Calculations on orthorhombic MgB [Cmcm] with r2SCAN meta-GGA yield a density ρ of 2.38 g/cm3, a crystal binding energy relative to isolated atoms of 3.95 eV/atom and an electronic density of states at the Fermi level N(EF) of 0.199 per eV per atom.
With r2SCAN meta-GGA, we obtain for orthorhombic Ca₃PtZn₂ [Pnma] a bulk modulus K of 39 GPa.
Calculations on the Sn_Bi defect in monoclinic BiCuO₂ [P2₁/m] with DD-RSH-CAM yield a (+/0) defect level above the top of the valence band of 1.55 eV, a (+/0) defect level below the bottom of the conduction band of 0.92 eV, a (0/-) defect level above the top of the valence band of 1.88 eV and a (0/-) defect level below the bottom of the conduction band of 0.59 eV.
With r2SCAN + SOC, we obtain for positive charge carriers (holes) in orthorhombic ZrNbO₄F [P222₁] a maximum power factor per unit relaxation time (PF/τ) at 300 K of 15 ×10¹⁰ W/(m K² s), a maximum power factor per unit relaxation time (PF/τ) at 600 K of 36 ×10¹⁰ W/(m K² s) and a maximum power factor per unit relaxation time (PF/τ) at 900 K of 51 ×10¹⁰ W/(m K² s).
With r2SCAN meta-GGA, we obtain for tetragonal La₂ZnO₂ [I4/mmm] a bulk modulus K of 57 GPa.
With r2SCAN + SOC, we obtain for monoclinic SrCr₂F₆ [C2/m] a MCA constant of 0.98 MJ/m³ and a magneto-crystalline anisotropy energy E_MCA of 0.42 meV per magnetic atom.
With r2SCAN shifted to the HSE06 gap, we obtain for orthorhombic Ba₂InGaO₅ [Cmc2₁] a refractive index at 589 nm for light polarized along a of 1.99, an index of refraction for b-polarized light (589 nm) of 1.94 and an index of refraction along c at a wavelength of 589 nm of 1.95.
Calculations on hexagonal LiThCu₄ [P6₃mc] with r2SCAN meta-GGA yield an atomic volume of 15.6 Å^3/atom.
With r2SCAN+rVV10 shifted to the HSE06 gap, we obtain for orthorhombic YCuMnTe₃ [Cmcm] a computed excess of the optical onset over the energy gap of 0.05 eV, a photon energy hν at the 10 per micron onset of direct absorption of 2.09 eV, an optical absorption coefficient for vertical transitions at a wavelength of 589 nm of 11 per μm and a η_max of an ideal 0.5 μm thick solar cell (direct transitions only) of 23.5 %.
Calculations on orthorhombic ordered Mg₀.₅Zn₀.₅O [Pmmn] (biaxial ε∥ = -0.75%, (100) plane) with rMGGAC yield a computed smallest valence-to-conduction band gap at the same k-point of 3.858 eV. In experiments on Mg0.5Zn0.5O (alloy, P63mc), the band gap is 4.5 eV (film).
With r2SCAN+rVV10, we obtain for tetragonal Cs₂NaNpCl₆ [I4/m] a spontaneous magnetization of 0.15 T.
With r2SCAN meta-GGA, we obtain for zinc oxide (0001) contacted by Au₃In an interfacial energy of 0.52 J m-2.
Calculations on triclinic C₁₈H₂₀Ag₂N₄O₆S₂ [P1̄] with r2SCAN+rVV10 yield an average Bader volume of Ag of 21.8 Å^3, an average Bader volume of C of 9.3 Å^3, an average Bader volume of O of 18.2 Å^3, an average Bader volume of N of 13.5 Å^3, an average Bader volume of H of 6.1 Å^3 and an average Bader volume of S of 5.7 Å^3.
With r2SCAN meta-GGA, we obtain for tetragonal LaAg₄Zn₈ [I4/mmm] a Vzz at the La nucleus of 9.08 ×10²¹ V/m², an EFG asymmetry parameter η at the La site of 0.00, a size of the La NMR quadrupolar coupling CQ of 45.2 MHz, a highest zero-field quadrupole resonance frequency of the La nuclei of 9.69 MHz, a Vzz at the Ag nucleus of -3.14 ×10²¹ V/m² and an EFG asymmetry parameter η at the Ag site of 0.98.
Calculations on orthorhombic ScZrGe₂ [Amm2] with r2SCAN meta-GGA yield a size of the Zr NMR quadrupolar coupling CQ of 3.14 MHz and a highest zero-field quadrupole resonance frequency of the Zr nuclei of 0.843 MHz.
Calculations on orthorhombic NaAuThTe₃ [Cmcm] with HSE06 hybrid DFT yield a computed lowest direct bandgap of 1.35 eV, a computed E_gap with SO coupling of 1.20 eV and a computed minimum vertical band gap in the presence of SOC of 1.20 eV.
With r2SCAN meta-GGA, we obtain for Ge(SeO3)2 [Pa-3] a ΔE_hull of 5 meV atom⁻¹, a crystal binding energy relative to isolated atoms of 4.00 eV/atom and a density ρ of 4.57 g/cm3. Experiment gives it a density of 4.64 g/cm³ (β, cubic, single crystal, X-ray density from lattice parameters).
Calculations on trigonal Nb₃SI₄Cl₃ [P3m1] with r2SCAN+rVV10 yield a net spin moment of 0.00 μB/atom.
With r2SCAN meta-GGA, we obtain for orthorhombic MgHg₂Se₃ [Imm2] a bulk modulus K of 49 GPa.
With the study of a defect (r2SCAN, along one configuration coordinate), we obtain for the Na_La defect in monoclinic La₂O₂(O₂) [C2/m] a full width at half maximum of the defect emission at 300 K of 0.79 eV and a Huang-Rhys factor of the defect of 13.3.
With r2SCAN meta-GGA, we obtain for hexagonal Ti₃Ni₂Au₃ [P6̄2m] a size of the Ni NMR quadrupolar coupling CQ of 16.0 MHz and a highest zero-field quadrupole resonance frequency of the Ni nuclei of 8.02 MHz.
Calculations on cubic Ag₂₄Cd₇O₃₂ [I23] with r2SCAN meta-GGA yield a density ρ of 7.65 g/cm3, a decomposition energy (negative if stable) of 20 meV atom⁻¹, a crystal binding energy relative to isolated atoms of 3.04 eV/atom and an electronic density of states at the Fermi level N(EF) of 0.37 per eV per atom.
With r2SCAN+D3(BJ)-ATM+SOC, we obtain for monoclinic Ba₂SrIn₂As₃P [Cm] (remark: doubtful: it includes the strain energy of another functional's geometry) a ΔE_mix vs. C2/m Ba₂SrIn₂As₄ and C2/m Ba₂SrIn₂P₄ of 5.594 meV atom⁻¹.
Calculations on orthorhombic BaAl₄Te₇ [Pmn2₁] with r2SCAN+rVV10 yield an atomic volume of 33.3 Å^3/atom.
With r2SCAN+U, we obtain for trigonal RbBaVF₆ [P3m1] a me* (DOS) of 18 mₑ, an effective DOS Nc (T = 300 K) of 1.9e+21 cm⁻³, a spacing of the two lowest conduction bands in the spin channel of the CBM of 2.16 eV, an energy of the opposite-spin conduction band minimum above the CBM of 1.18 eV, a hole effective mass mp* of 21 mₑ and a mdh* of 16 mₑ.
Calculations on trigonal Sr₂CdI₆ [P3̄1m] (at a pressure of 3 GPa) with r2SCAN+D3(BJ) yield an atomic volume of 37.1 Å^3/atom.
With r2SCAN+rVV10 with HSE06 band edges, we obtain for N on Te's site in Ba2OTe [P4/nmm] a ZPL (h⁺ capture at q = -1) of 1.87 eV, a lattice relaxation energy for hole capture by the -1 charge state of 0.64 eV, an avg. phonon energy (h⁺ capture at q = -1) of 24 meV, a classical activation energy for non-radiative capture of a hole by the defect with charge -1 of 0.60 eV, a luminescence peak if a centre of charge -1 captures a hole radiatively of 1.23 eV and a 300 K emission peak width (FWHM) for capture of a VBM hole by the -1 charge state of 0.44 eV.
With r2SCAN + SOC, we obtain for Fe2CuAl [I4/mmm] a spin contribution to the magnetization of 1.21 T. When Fe2CuAl (F-43m) is measured, the saturation moment per atom is 0.825 μB (polycrystal, 5 K, SQUID magnetometry at 5 T).
With r2SCAN+rVV10, we obtain for AmO2(H2AsO4)2·H2O [C2/c] a computed bandgap of 1.79 eV.
With r2SCAN meta-GGA, we obtain for the (103) surface of HgBeSe2 [I-42d] a surface energy of 0.44 J m-2.
With r2SCAN meta-GGA, we obtain for cubic Yb₂O₃ [Ia3̄] a ΔE_hull of 0.0 meV atom⁻¹, a crystal binding energy relative to isolated atoms of 5.98 eV/atom, a density ρ of 9.29 g/cm3 and a formation energy E_f calculated with spin–orbit coupling (SOC) of -3.517 eV/atom. In experiments on it, the density is 9.18 g/cm³ and the formation enthalpy is -1810 kJ/mol (C-type cubic (bixbyite), 298 K).
Calculations on a (100) slab of tetragonal BaIrRhP₂ [I4̄m2] (d_slab = 5.9 Å) with HISS yield a DOS within ~0.2 eV of EF of 0.276 states/eV per atom.